formula; symmetry; case; experimental value; theory; remark; result
LaPdGa4; Cmcm; -; -; PBEsol; -; "lattice parameter a 4.322 Å; cell parameter along the b axis 15.82 Å; length of lattice vector c 6.625 Å; density 7.688 g/cc; nearest-neighbor distance averaged over all atoms 2.623 Å; shortest interatomic distance 2.435 Å"
c-Zr3N4; I-43d; -; a = 6.74 Å (cubic (c-Zr3N4)); HSE06+D3; -; lattice parameter a 6.660 Å
niobium monoxide (NbO); Pm3̄m; uniaxially strained by +0.5% along [111]; "unstrained NbO (Pm-3m): a = 4.211 Å (X-ray diffraction); unstrained NbO (fcc, Pm-3m): density 7.26 g/cm³"; r2SCAN; -; "lattice parameter a 4.221 Å; density 7.214 g/cc; nearest-neighbor distance averaged over all atoms 2.110 Å; min. Nb–1NN distance 2.110 Å; longest Nb bond length in the first coordination shell 2.110 Å; mean lateral strain ε_lat -0.148 %"
A15 Nb₃Ir; -; Na dopant on a Nb site, substituted fraction x = 1/24; -; r2SCAN; -; "lattice parameter a 5.149 Å; average distance from the dopant site to its 14 nearest neighbors 3.006 Å; relative change in mean atomic volume -0.066 %"
bixbyite indium oxide; Ia3̄; -; a = 10.117 Å (bixbyite); HSEsol; -; lattice parameter a 10.059 Å
Sn₃Si₅GeC₃; Cm; -; -; r2SCAN; -; "lattice parameter a 6.427 Å; cell parameter along the b axis 11.13 Å; length of lattice vector c 6.492 Å; density 4.584 g/cc; nearest-neighbor distance averaged over all atoms 2.102 Å; β (conventional cell) 109.3 °"
NaGa5S9; P1; middle pair; -; r2SCAN; -; "lattice parameter a 6.511 Å; cell parameter along the b axis 6.586 Å; length of lattice vector c 18.14 Å; shortest Na–Na distance 3.826 Å"
olivine-type Cd2GeO4; Pnma; -; a = 11.12, b = 6.57, c = 5.19 Å (diffraction, on the paper's own axes); r2SCAN; -; "lattice parameter a 11.179 Å; cell parameter along the b axis 6.597 Å; length of lattice vector c 5.220 Å"
rhombohedral BaBiO3; R-3; Ag substituting for Bi (site 2 of 2), 1 in 6; -; r2SCAN; -; "lattice parameter a 6.103 Å; length of lattice vector c 14.96 Å; average distance from the dopant site to its 6 nearest neighbors 2.273 Å; relative change in mean atomic volume -2.938 %"
BaAgSn; P4/nmm; -; -; r2SCAN; -; "lattice parameter a 4.955 Å; length of lattice vector c 7.760 Å; density 6.342 g/cc; nearest-neighbor distance averaged over all atoms 3.088 Å"
GaAsS₄; I4̄; -; -; r2SCAN; -; "lattice parameter a 5.668 Å; length of lattice vector c 9.056 Å; density 3.115 g/cc; nearest-neighbor distance averaged over all atoms 2.200 Å; min. As–1NN distance 2.183 Å; longest As bond length in the first coordination shell 2.183 Å"
chalcopyrite BeGeAs₂; -; Se dopant on an As site, substituted fraction x = 1/20; -; r2SCAN; -; "lattice parameter a 5.409 Å; length of lattice vector c 10.88 Å; average distance from the dopant site to its 4 nearest neighbors 2.423 Å; relative change in mean atomic volume 0.571 %"
CoV; Pm3̄m; Mn dopant on a Co site, substituted fraction x = 1/16; -; r2SCAN; doubtful; "lattice parameter a 2.886 Å; average distance from the dopant site to its 8 nearest neighbors 2.486 Å; relative change in mean atomic volume -0.264 %"
Hf₅RhRu₄; P4/mmm; -; -; r2SCAN; -; "lattice parameter a 3.237 Å; length of lattice vector c 16.05 Å; density 13.82 g/cc; nearest-neighbor distance averaged over all atoms 2.788 Å; min. Rh–1NN distance 2.800 Å; longest Rh bond length in the first coordination shell 2.800 Å"
zinc-blende BeS; F-43m; -; a = 4.865 Å (sphalerite, 298 K); HSE06; -; lattice parameter a 4.863 Å
Ba3Tb2P4S16; Pbcn; -; a = 19.113, b = 10.261, c = 12.616 Å (293 K, diffraction, on the paper's own axes); vdW-DF-cx; -; "lattice parameter a 18.940 Å; cell parameter along the b axis 10.189 Å; length of lattice vector c 12.545 Å"